Calculated properties

According to HSE06, KO₅PaTi (space group #15) has a calculated Eg of 5.21 eV.

According to PBEsol, Ga₂Ni₄ScZr (space group #187) (keeping the LaZrNi₄Ga₂ lattice) has a calculated Eg of 0.00 eV.

At the HSE06 level, anti-Ruddlesden–Popper Ca4As2O (space group I4/mmm) (+1.5% biaxial strain in the (100) plane) shows a calculated Eg of 1.96 eV.

According to r²SCAN, CuGa₂Pd₈ (space group #71) has a calculated Eg of 0.00 eV.

According to HSE06, Tl2Cu3Se4 (space group Fmmm) has a calculated Eg of 0.00 eV.

At the optB86b-vdW level, Ru3PtAl4 (space group Pmmm) shows a calculated Eg of 0.00 eV.

At the PBEsol0 level, Hg₄MgSSe₄ (space group #160) shows a calculated Eg of 0.84 eV.

At the r²SCAN level, Au₂Cu₂Ti (space group #12) shows a calculated Eg of 0.00 eV.

According to GW (G0W0 from r2SCAN), beta-Ga2O3 (space group C2/m) (+2% uniaxial strain along [010]) has a calculated Eg of 4.45 eV. As measured, unstrained Ga2O3 (C2/m) has a band gap of 4.8 eV.

According to LDA, CaSb₂ (space group #63) has a calculated Eg of 0.00 eV. In the lab, CaSb2 (P21/m) shows a band gap of 0 eV (a metal, no gap).

According to HSE06, Al₂S₂Te (space group #109) has a calculated Eg of 3.52 eV.

According to HSE12s, MgGeTeO6 (space group P312) has a calculated Eg of 5.26 eV.

At the HSE06 level, Pb2CdHgS3Se (space group R3m) (2 + 2 superlattice) shows a calculated Eg of 0.84 eV.

At the HSE06 level, ordered Mg₀.₇₅Hg₀.₂₅Te (space group #121) shows a calculated Eg of 2.30 eV.

According to r2SCAN+rVV10, Ca₃MgSc₃Te₈ (space group #166) has a calculated Eg of 0.00 eV.

At the r²SCAN level, BiGeTe3 (space group R-3) shows a calculated Eg of 0.79 eV.

According to HSE12, Cr2OTeI2 (space group Pmmn) (at 1 GPa) has a calculated Eg of 0.00 eV.

According to HSE06, Bi2AlSe2BrCl4 (space group P-1) has a calculated Eg of 1.83 eV.

According to r²SCAN, Au₄SnSr₅ (space group #123) has a calculated Eg of 0.00 eV.

At the r2SCAN+rVV10 level, FeCoPBr (space group Pmm2) shows a calculated Eg of 0.00 eV.

At the HSE06 level, a (100) slab of CdGeK₂Se₄ (ca. 8 Å thick, in the ordered crystal's own setting, outermost Se sites occupied by Te) shows a calculated Eg of 2.29 eV.

According to MS0, Hf₉NbO₃Ta₂ (space group #164) (-2.25% strain applied along the [0001] axis) has a calculated Eg of 0.00 eV.

At the MS2 level, W2O3 (space group R-3c) shows a calculated Eg of 0.00 eV.

At the PBEsol level, Bi₆LaY₅ (space group #12) (-0.8% strain applied along the [100] axis) shows a calculated Eg of 0.00 eV.